formula  symmetry  case  theory  remark  result  measured
RhPdB  C2/m  -  r2SCAN meta-GGA  -  V/N 12 Å3/atom  -
C13H8ClCuN5O  P21/m  -  HSE06 hybrid DFT  -  calculated minimum direct band gap 3.61 eV  -
KLiYF5  P21/c  Ba on K's site  r2SCAN with HSE06 band edges  -  no. of unpaired electrons for defect charge +1 0.00; no. of unpaired electrons for defect charge 0 1; no. of unpaired electrons for defect charge -1 0.00  -
Fe2MnSi  Fm-3m  -  rVV10  in its own antiferromagnetic order  magnetization M 0.0 μB/atom  saturation moment per atom = 0.575 μB (saturation magnetization)